Calculated properties

Crystal  Symmetry  Case  experimental value  Functional  Remark  Result
orthorhombic SrCaPb  Pnma  +1.2% shear strain between [010] and [001]  -  PBEsol  -  computed smallest direct gap 0.271 eV
monoclinic Ag2HgSiTe3S  Cm  -  -  r2SCAN+rVV10  -  shear modulus 12 GPa; Young's modulus 32 GPa
La3CoGa  C2/m  -  -  r2SCAN  -  width of hyperbolic range 0.00 eV; mean interband ε2 from 800 to 2500 nm 42
cubic TaSn  P2_13  -  -  r2SCAN  -  density of states within about 0.2 eV of the Fermi level 0.335 states/eV per atom; shear modulus (Hill average) 44.52 GPa; Young's modulus (Hill average) 122.0 GPa; elastic constant C11 236.0 GPa; elastic constant C12 116.0 GPa; elastic constant C44 36.39 GPa
cubic BAs  F-43m  vacancy of As next to a vacancy of B  -  HSE06  v_As–v_B(-2) can rearrange into a lower defect; v_As–v_B can rearrange into a lower defect  net spin moment (charge -2) 0 μB
triclinic C8H8ClNO6  P-1  at 4 GPa  C8H8ClNO6 (P-1) at ambient pressure: volume = 10.37 Å³/atom (223 K, diffraction)  HSE06+D3  -  volume 8.5 Å³ per atom
monoclinic Ga3AsSe3  Cm  positive charge carriers (holes)  -  HSE06 + spin-orbit coupling  -  Seebeck coefficient at 300 K (doping 1e+18 per cm³) 587 μV/K; Seebeck coefficient at 300 K (doping 1e+19 per cm³) 389 μV/K; Seebeck coefficient at 300 K (doping 1e+20 per cm³) 194 μV/K; Seebeck coefficient at 300 K (doping 1e+21 per cm³) 33 μV/K
cubic ordered ZnSe0.875S0.125  F-43m  Fe replacing Zn (Fe_Zn), site 16e at 0.62 0.62 0.62  -  r2SCAN with HSE06 band edges  -  zero phonon line (electron capture at charge +1) 1.76 eV; relaxation energy (electron capture at charge +1) 0.22 eV; mean phonon energy (electron capture at charge +1) 25 meV; lower bound on the Huang Rhys factor (electron capture at charge +1) 8.8; classical barrier to nonradiative capture (electron capture at charge +1) 2.70 eV; emission peak if radiative (electron capture at charge +1) 1.54 eV
triclinic Ba4TiN4  P-1  neutral vacant N site (Va_N), N-rich  -  r2SCAN  -  defect formation energy 2.54 eV
orthorhombic RhPdPt14  Amm2  -  -  r2SCAN  -  nearest neighbours (Pt–Pt) 2.75 Å; nearest neighbours (Rh–Pd) 2.76 Å; nearest neighbours (Rh–Pt) 2.76 Å
tetragonal Ca2AgAu4Ge3  P-4m2  -  -  r2SCAN  -  computed band gap 0.00 eV
312 MAX phase Hf3C2Sn  -  Bi replacing Sn (Bi_Sn), 1 in 6  -  PBEsol  -  substitution energy 0.74 eV